Reported measurements

compound, source, unit cell volume [Å³]
"LaMnO3 (perovskite, R-3c, R-3c, hexagonal axes, 30 atoms per cell, XRD Rietveld refinement)", lab-measured, 353.2
"ReO3 (simple cubic, Pm-3m, 4 atoms per cell)", lab-measured, 52.06
"Tm2In (P63/mmc, Z = 2, powder)", lab-measured, 159.5
"Rb6In2Co2Si9O26 (Aea2, 180 atoms per cell, 298 K, diffraction)", lab-measured, 2708